First-principles data

r2SCAN meta-GGA run on V₂Pd₈Ge (space group Immm) finished: ΔHf = -0.28 eV atom⁻¹
optB86b-vdW run on Tl₂Te₃ (space group Cc) finished: ΔHf = -0.14 eV atom⁻¹ [measured: Tl2Te3 (C2/c): formation enthalpy -90.2 kJ/mol (at 298 K, by electromotive force measurements)]
r2SCAN+U run on RbPu₂Br₅ (space group I4/mcm) finished: ΔHf = -1.96 eV atom⁻¹
MACE-MPA-0 (machine-learned potential) run on RbK2ScBr6 (space group R3) finished: ΔHf = -1.91 eV atom⁻¹
r2SCAN meta-GGA run on CsPrCr₂O₈ (space group P3̄m1) finished: ΔHf = -2.37 eV atom⁻¹
HSE06+D3 run on BHSe (space group Pnnm) finished: ΔHf = -0.23 eV atom⁻¹
r2SCAN meta-GGA run on Sr₃Ca₂Rh₂ (space group C2/m) finished: ΔHf = -0.21 eV atom⁻¹
r2SCAN meta-GGA run on Pd₅TlP (space group P4/mmm) finished: ΔHf = -0.45 eV atom⁻¹
r2SCAN meta-GGA run on C49 HfSi₂ (space group Cmcm) finished: ΔHf = -0.56 eV atom⁻¹
r2SCAN meta-GGA run on NaLa₂TaS₆ (space group P2₁/c) finished: ΔHf = -1.91 eV atom⁻¹
r2SCAN meta-GGA run on Cu2CdSi0.375Ge0.625S4 (space group Pmn21), random alloy finished: ΔHf = -0.56 eV atom⁻¹
RPA@PBEsol run on Cr6PdGa (space group Pm-3) (remark: doubtful: it includes the strain energy of another functional's geometry) finished: ΔHf = 0.03 eV atom⁻¹